Simulation summary

With DFT (r2SCAN), we obtain for Bi3(Se2O5)(SeO3)3F (P21) a me* along b of 1.6 m_e, a me* at 9° from a of 2.0 m_e and a me* (9° from c*) of 8.8 m_e.
With DFT (r2SCAN), we obtain for RhPt₂ (Cmcm, no. 63) a volume magnetization μ0M of 0.44 T and a spin polarization at EF of 10 %.
Calculations on Mo₂CrFe₃ (R3̄m, no. 166) with DFT (r2SCAN) yield a volume of 13 A^3/atom.
Calculations on Mg8Ni2Pt (C2/m) with DFT (r2SCAN) yield a Vzz(Ni) of 1.34 ×10²¹ V/m², an EFG asymmetry (Ni) of 0.17, a Ni NQCC (absolute value) of 5.24 MHz and a highest Ni NQR frequency of 2.63 MHz.
With DFT (r2SCAN), we obtain for HfCo₂B₂ (I4/mmm, no. 139) an interband contribution to ε2 at 0.5 eV of 25, an interband contribution to ε2 at 0.75 eV of 18, an interband contribution to ε2 at 1 eV of 17, an interband contribution to ε2 at 1.25 eV of 20, an interband contribution to ε2 at 1.5 eV of 20 and an interband contribution to ε2 at 2 eV of 25.
With DFT (PBEsol), we obtain for a vanadium substitutional on Ge in CaMnGe₂O₇ (C2, no. 5) (1 in 6) a ΔE_sub of -2.8 eV.
Calculations on Zr₂Ga (I4/mcm, no. 140) with vdW-DF-cx yield a total magnetic moment per atom of 0.0 Bohr magnetons per atom.
With DFT (r2SCAN), we obtain for HfPt₂Cu (Pmmn, no. 59) an incompressibility of 211 GPa.
With DFT (r2SCAN), we obtain for BaCaCuO3 (C2/m) (at 300 K) a 100 × F_cubic/F_harmonic at classical thermal displacements of 18, a 100 × τ_4ph⁻¹/τ_total⁻¹ for heat-carrying modes of 5 and a percentage of lattice thermal conductivity from wave-like tunnelling of 8.
With DFT (r2SCAN), we obtain for Ba2BiTaO6 (C2/m) (+1% biaxial strain in the (100) plane) a strain energy Es of 2.764 meV/atom and an avg. in-plane stress (+ = tension) of 2.762 GPa.
With r2SCAN+rVV10, we obtain for argon(111) on a rhombohedral alumina(0001) substrate a work of separation (WoS) of 0.204 J m⁻², a minimum atom–atom distance between film and substrate of 2.96 Å and an interfacial dipole energy of -0.462 eV.
With DFT (r2SCAN), we obtain for cristobalite-type boron phosphate (I4̄, no. 82) an incompressibility of 64 GPa. In the lab, it shows a bulk modulus of 56 GPa (powder, high-pressure X-ray diffraction).